Reported measurements

Experiments find that La3Ni3Si2 (Ce3Rh3Si2 type, orthorhombic, Pnma, Z = 4, single crystal, 300 K, Pnma setting, single-crystal XRD) has a conventional cell volume of 660.3 Å³.
Experiments find that Ca2RuH6 (fluorite-type metal lattice, Fm-3m, 36 atoms per cell, X-ray powder diffraction) has a conventional cell volume of 379.5 Å³.